Fe3O4 (Fd-3m, 56 atoms per cell, 12 K, diffraction) | experimental | cell volume V 590 Å³, or 10.54 Å³ per atom